Simulation summary

According to r2SCAN, tetragonal Ba₃CaPt (P4₁) has a convex hull distance ΔE_hull of 61 meV atom⁻¹, a cohesive energy (E_coh) of 3.20 eV atom⁻¹, a DOS at E_F of 0.77 per eV per atom, a band-structure Sommerfeld coefficient γ_band of 9.05 mJ/(mol K²), a crystal density of 4.20 g/cm³ and an E_form (SOC) of -0.397 eV atom⁻¹.
At the r²SCAN+rVV10 level, hexagonal tantalum disulfide (TaS2) (P6₃/mmc) shows a convex hull distance ΔE_hull of 26 meV atom⁻¹, a cohesive energy (E_coh) of 6.01 eV atom⁻¹, a DOS at E_F of 0.56 per eV per atom, a band-structure Sommerfeld coefficient γ_band of 3.96 mJ/(mol K²), a crystal density of 6.36 g/cm³ and an E_form (SOC) of -1.178 eV atom⁻¹. Experiment gives it a Sommerfeld coefficient of 8.79 mJ/(mol K²) (below a charge-density-wave transition at 76 K, on a single crystal), a density of 6.86 g/cm³ (hexagonal) and a formation enthalpy of -354 kJ/mol (powder, Kubaschewski's thermochemical tables). Experiment gives TaS2 (phase not stated) a cohesive energy of 5.87 eV per atom.
At the r2SCAN level, double perovskite La₂ZnIrO₆ shows a S_vib(50 K) of 19 J/(mol K), a S_vib(100 K) of 67 J/(mol K), a S_vib(200 K) of 161 J/(mol K), a S_vib(298 K) of 237 J/(mol K), a S_vib(600 K) of 394 J/(mol K) and a S_vib(1000 K) of 517 J/(mol K).
According to PET-OMAD-S (machine-learned potential), tetragonal Cd₂SnSiAs₄ (I-4) has a directionally averaged linear coefficient of thermal expansion (CTE) at 300 K of 8.329 ×10⁻⁶ K⁻¹, a Grüneisen constant γ at 300 K of 0.972, a C_p at 300 K of 188.00 J/(mol K) and a S at 298.15 K of 298.56 J/(mol K).
According to r2SCAN, tetragonal CaIr₂ZnSi (P4/nmm) has a convex hull distance ΔE_hull of 0.0 meV atom⁻¹, a cohesive energy (E_coh) of 5.28 eV atom⁻¹, a DOS at E_F of 0.23 per eV per atom, a band-structure Sommerfeld coefficient γ_band of 2.70 mJ/(mol K²), a crystal density of 10.08 g/cm³ and an E_form (SOC) of -0.762 eV atom⁻¹.
At the r2SCAN level, SmPdGa (Pnma) shows a convex hull distance ΔE_hull of 0.0 meV atom⁻¹, a DOS at E_F of 0.56 per eV per atom, a band-structure Sommerfeld coefficient γ_band of 3.99 mJ/(mol K²) and a crystal density of 8.91 g/cm³.
At the first-order quasi-harmonic phonons in HSE06 (with r²SCAN's k-mesh correction) level, CuPt-ordered GaAlAs₂ shows a Reuss bound on the bulk modulus at 300 K calculated with the HSE06 hybrid functional of 72.3 GPa, an orientationally averaged CLTE at T = 300 K calculated with HSE06 of 5.1 ×10⁻⁶ K⁻¹, a Grüneisen γ (300 K, HSE06) of 0.68, a constant-pressure heat capacity C_p at 300 K (HSE06) of 90.4 J/(mol K), a rate of pressure rise with temperature at constant volume (HSE06, 300 K) of 1.11 MPa/K and a quasi-harmonic atomic volume at 300 K (HSE06) of 23.08 Å^3/atom.
At the r2SCAN level, tetragonal Ba₂Ag₃Zn₄In (P-4m2) shows a convex hull distance ΔE_hull of 67 meV atom⁻¹, a cohesive energy (E_coh) of 2.33 eV atom⁻¹, a DOS at E_F of 0.56 per eV per atom, a band-structure Sommerfeld coefficient γ_band of 13.1 mJ/(mol K²) and a crystal density of 6.79 g/cm³.
According to PBEsol+DMFT, monoclinic Sc₂FeZnC (C2/m) has an electronic specific heat coefficient of 3.700 mJ/(mol K²).
At the r²SCAN+rVV10 level, orthorhombic KGd₂CuSe₄ (Cmcm) shows a C_v(50 K) of 82.4 J/(mol K), a C_v(100 K) of 150.4 J/(mol K), a C_v(200 K) of 184.8 J/(mol K), a C_v(298 K) of 192.8 J/(mol K), a C_v(600 K) of 197.6 J/(mol K) and a C_v(1000 K) of 199.2 J/(mol K).
At the r²SCAN+rVV10 level, K2LiInAs2 (Cmce) shows a S_vib(50 K) of 27.0 J/(mol K), a S_vib(100 K) of 81.6 J/(mol K), a S_vib(200 K) of 165.0 J/(mol K), a S_vib(298 K) of 220.2 J/(mol K), a S_vib(600 K) of 322.2 J/(mol K) and a S_vib(1000 K) of 397.8 J/(mol K).
According to PBEsol+DMFT, the (11-20) hexagonal Sr₂NiCuP₂ surface (P-6m2) (4.0 Å film) has an electronic specific heat coefficient of 12.036 mJ/(mol K²).
At the r2SCAN level, Ni₃In (Ni → Au substitution at 7 of 18 Ni sites) shows a volume change relative to the constituent elements of -10.78 %, a formation enthalpy ΔH_f of -0.0774 eV/atom and a ΔE vs. competing phases of 0.0522 eV/atom.
At the r2SCAN level, orthorhombic cadmium diphosphide (CdP2) (Pna2₁) shows a C_v(50 K) of 19.8 J/(mol K), a C_v(100 K) of 36.9 J/(mol K), a C_v(200 K) of 57.3 J/(mol K), a C_v(298 K) of 65.4 J/(mol K), a C_v(600 K) of 72.3 J/(mol K) and a C_v(1000 K) of 73.8 J/(mol K). As measured, CdP2 (P43212) has a heat capacity of 68.19 J/(mol K) (300 K).
According to r2SCAN, hexagonal GeNb₃S₆ (P6₃/mcm) has a convex hull distance ΔE_hull of 0.0 meV atom⁻¹, a cohesive energy (E_coh) of 5.21 eV atom⁻¹, a DOS at E_F of 0.29 per eV per atom, a band-structure Sommerfeld coefficient γ_band of 6.8 mJ/(mol K²) and a crystal density of 4.56 g/cm³. In the lab, GeNb3S6 (2H-NbS2 superstructure, hexagonal) shows a density of 4.64 g/cm³ (calculated from lattice parameters, X-ray).
According to r2SCAN, YNi2CuGa4 (R-3m) has a convex hull distance ΔE_hull of 102 meV atom⁻¹, a cohesive energy (E_coh) of 4.00 eV atom⁻¹, a DOS at E_F of 0.43 per eV per atom, a band-structure Sommerfeld coefficient γ_band of 8.00 mJ/(mol K²) and a crystal density of 7.45 g/cm³.
At the r²SCAN, harmonic level, tetragonal tantalum monoboride (TaB) (I4₁/amd) shows an upper bound of the lowest-frequency phonon gap divided by its lower bound (r²SCAN calculation, 1 without a gap) of 2.18, a r2SCAN zero-point vibrational energy of 68.9 meV atom⁻¹ and a vibrational contribution to the entropy at 298 K using the r²SCAN functional of 37.4 J/(mol K).
According to PET-MAD, harmonic, at constant volume, on a structure that the potential relaxed and DFT didn't, orthorhombic Hf₃MoN₆ (Ibca) has a harmonic heat capacity at 298 K by a learned potential of 184 J/(mol K).
At the r2SCAN level, orthorhombic CaIn₂ (Imma) shows a convex hull distance ΔE_hull of 61 meV atom⁻¹, a cohesive energy (E_coh) of 2.83 eV atom⁻¹, a DOS at E_F of 0.35 per eV per atom, a band-structure Sommerfeld coefficient γ_band of 2.46 mJ/(mol K²) and a crystal density of 5.47 g/cm³.
According to r²SCAN+rVV10, monoclinic Y₆GeSb₂Se₃ (C2/m) has a convex hull distance ΔE_hull of 31 meV atom⁻¹, a cohesive energy (E_coh) of 5.36 eV atom⁻¹, a DOS at E_F of 0.29 per eV per atom, a band-structure Sommerfeld coefficient γ_band of 8.3 mJ/(mol K²), a crystal density of 5.77 g/cm³ and an E_form (SOC) of -1.712 eV atom⁻¹.
At the PBEsol+DMFT level, tetragonal SrTi₂Pt₂ (I4/mmm) (on the lattice of SrZr2Pt2) shows an electronic specific heat coefficient of 11.210 mJ/(mol K²).
At the r2SCAN level, YAu2Al3 (P6/mmm) shows a convex hull distance ΔE_hull of 66 meV atom⁻¹, a cohesive energy (E_coh) of 4.27 eV atom⁻¹, a DOS at E_F of 0.25 per eV per atom, a band-structure Sommerfeld coefficient γ_band of 3.54 mJ/(mol K²), a crystal density of 8.40 g/cm³ and an E_form (SOC) of -0.673 eV atom⁻¹.
According to r2SCAN, tetragonal La₂Zn₄InGa₃ (P-4m2) has a convex hull distance ΔE_hull of 17 meV atom⁻¹, a cohesive energy (E_coh) of 3.02 eV atom⁻¹, a DOS at E_F of 0.28 per eV per atom, a band-structure Sommerfeld coefficient γ_band of 6.6 mJ/(mol K²) and a crystal density of 7.08 g/cm³.
At the r2SCAN level, cubic Cr₃Ni (Pm-3n) shows a convex hull distance ΔE_hull of 133 meV atom⁻¹, a cohesive energy (E_coh) of 3.65 eV atom⁻¹, a DOS at E_F of 0.62 per eV per atom, a band-structure Sommerfeld coefficient γ_band of 5.88 mJ/(mol K²) and a crystal density of 7.31 g/cm³.
According to r²SCAN+U+rVV10, CoMoTeO6 (P21212) has a C_v(50 K) of 32.4 J/(mol K), a C_v(100 K) of 81.0 J/(mol K), a C_v(200 K) of 139.5 J/(mol K), a C_v(298 K) of 171.0 J/(mol K), a C_v(600 K) of 206.1 J/(mol K) and a C_v(1000 K) of 216.9 J/(mol K).
At the r2SCAN level, monoclinic Na₂CeCdO₄ (P2/m) shows a C_v(50 K) of 34.4 J/(mol K), a C_v(100 K) of 89.6 J/(mol K), a C_v(200 K) of 151.2 J/(mol K), a C_v(298 K) of 173.6 J/(mol K), a C_v(600 K) of 192.8 J/(mol K) and a C_v(1000 K) of 196.8 J/(mol K).
According to PBEsol+DMFT, trigonal ZrCo₂P₂ (P-3m1) (+3% uniaxial strain along [11-20], other dimensions held) has an electronic specific heat coefficient of 14.810 mJ/(mol K²).
At the r2SCAN level, tetragonal Ba₆MgIn (I4/mmm) shows a convex hull distance ΔE_hull of 15 meV atom⁻¹, a cohesive energy (E_coh) of 2.22 eV atom⁻¹, a DOS at E_F of 0.50 per eV per atom, a band-structure Sommerfeld coefficient γ_band of 9.36 mJ/(mol K²) and a crystal density of 3.71 g/cm³.
According to PBEsol+DMFT, orthorhombic Co₄Ni (Immm) (+1% biaxial strain in the (100) plane) has an electronic specific heat coefficient of 71.75 mJ/(mol K²).
According to PBEsol+DMFT, cubic MoMnFeZn (F-43m) has an electronic specific heat coefficient of 31.768 mJ/(mol K²).
According to r²SCAN+rVV10, triclinic GaSe₂ (P-1) has a S_vib(50 K) of 19.2 J/(mol K), a S_vib(100 K) of 46.2 J/(mol K), a S_vib(200 K) of 87.3 J/(mol K), a S_vib(298 K) of 114.6 J/(mol K), a S_vib(600 K) of 165.3 J/(mol K) and a S_vib(1000 K) of 203.1 J/(mol K).
According to r²SCAN+rVV10, monoclinic CoRhTe₄ (P2/m) has a convex hull distance ΔE_hull of 34 meV atom⁻¹, a cohesive energy (E_coh) of 3.77 eV atom⁻¹, a DOS at E_F of 0.49 per eV per atom, a band-structure Sommerfeld coefficient γ_band of 6.90 mJ/(mol K²), a crystal density of 7.98 g/cm³ and an E_form (SOC) of -0.301 eV atom⁻¹.